Simulation summary

Task: estimate the r2SCAN+rVV10 result for orthorhombic In2SrSe2S2 in Cccm (remark: without LO-TO splitting).
Answer: highest zone-center phonon frequency 349 cm⁻¹

Q: What does PET-OMAD-S (machine-learned potential) give for Mg4IrCu in I422 (at 10 GPa) (remark: without LO-TO splitting)?
A: The highest zone-center phonon frequency is 353 cm⁻¹.

Task: estimate the DFT-PBEsol result for SiO2 in P1 (remark: without LO-TO splitting).
Answer: highest zone-center phonon frequency 1181 cm⁻¹
When SiO2 (P42/mnm) is measured, the highest zone-centre phonon is 966.2 cm⁻¹ (Raman).

Task: estimate the DFT-r2SCAN result for monoclinic ZrAgGe2O7 in C2 (remark: has imaginary modes; without LO-TO splitting).
Answer: highest zone-center phonon frequency 918 cm⁻¹

Q: What does HSE06+D3(BJ) give for monoclinic arsenic selenide (As2Se3) in C2/m (remark: without LO-TO splitting)?
A: The highest zone-center phonon frequency is 262 cm⁻¹.

Q: What does DFT-r2SCAN give for Ba2AgAuAs2 in P-6m2 (remark: without LO-TO splitting)?
A: The highest zone-center phonon frequency is 161 cm⁻¹.

Q: What does DFT-PBEsol give for tetragonal Bi2ScO4Br in P4/mmm (remark: without LO-TO splitting)?
A: The highest zone-center phonon frequency is 555 cm⁻¹.

Q: What does r2SCAN+U give for monoclinic Ni2CoP2O8 in P21/c (remark: without LO-TO splitting)?
A: The highest zone-center phonon frequency is 1132 cm⁻¹.

Q: What does PET-OMAD-S (machine-learned potential) give for Cu4AlGaS6 in Cm (+2.4% biaxial strain in the (001) plane, other dimensions held) (remark: without LO-TO splitting)?
A: The highest zone-center phonon frequency is 404 cm⁻¹.

Task: estimate the DFT-r2SCAN result for Ag3AuF6 in P21/c (remark: has imaginary modes; without LO-TO splitting).
Answer: highest zone-center phonon frequency 550 cm⁻¹

Task: estimate the DFT (LDA) result for tetragonal NiCo3Ta2Si4 in P-4m2 (remark: doubtful; without LO-TO splitting).
Answer: highest zone-center phonon frequency 579 cm⁻¹

Q: What does EAM (force field) give for tetragonal Cu5Ta in P4/mmm (remark: without LO-TO splitting)?
A: The highest zone-center phonon frequency is 261 cm⁻¹.

Q: What does PET-OMat-S+D3(BJ) (machine-learned potential) give for ScSbSeTe2 in R3m (remark: without LO-TO splitting)?
A: The highest zone-center phonon frequency is 265 cm⁻¹.

Q: What does DFT-PBEsol give for tetragonal Co4Si in I4/m (uniaxial [001] strain of -0.5%) (remark: without LO-TO splitting)?
A: The highest zone-center phonon frequency is 333 cm⁻¹.

Q: What does DFT-r2SCAN give for tetragonal AlGaBaSe4 in P4/nbm (under biaxial strain of +0.75% in the (001) plane) (remark: without LO-TO splitting)?
A: The highest zone-center phonon frequency is 397 cm⁻¹.

Task: estimate the DFT-PBEsol result for TaWCr2C4 in C2/m (remark: without LO-TO splitting).
Answer: highest zone-center phonon frequency 708 cm⁻¹

Task: estimate the DFT-PBEsol result for monoclinic AgRu5Mo4 in C2/m (remark: without LO-TO splitting).
Answer: highest zone-center phonon frequency 240 cm⁻¹

Q: What does DFT-r2SCAN give for cubic Co7Fe9 in Pm-3m (remark: without LO-TO splitting)?
A: The highest zone-center phonon frequency is 319 cm⁻¹.

Q: What does DFT-r2SCAN give for tetragonal Pt3ZrSr2Sb4 in P-4m2 (remark: without LO-TO splitting)?
A: The highest zone-center phonon frequency is 218 cm⁻¹.

Q: What does PET-OMat-S (machine-learned potential) give for IrPt3Rh4 in R-3m (at 3 GPa) (remark: without LO-TO splitting)?
A: The highest zone-center phonon frequency is 228 cm⁻¹.

Q: What does AM05 give for geikielite (MgTiO3) in R-3 (remark: without LO-TO splitting)?
A: The highest zone-center phonon frequency is 701 cm⁻¹.
Experimentally, it has a highest zone-centre phonon of 714 cm⁻¹ (powder, 293 K, Raman spectroscopy).

Task: estimate the DFT-PBEsol result for tetragonal NiTiCaAs2 in I-4m2 (remark: without LO-TO splitting).
Answer: highest zone-center phonon frequency 327 cm⁻¹

Q: What does DFT-PBEsol give for orthorhombic Fe4Y2Si3Ge in Amm2 (under biaxial strain of +2.4% in the (001) plane) (remark: without LO-TO splitting)?
A: The highest zone-center phonon frequency is 416 cm⁻¹.

Task: estimate the rVV10 result for tetragonal Ni5PTe2 in I4/mmm (in the Ni5AsTe2 lattice) (remark: without LO-TO splitting).
Answer: highest zone-center phonon frequency 292 cm⁻¹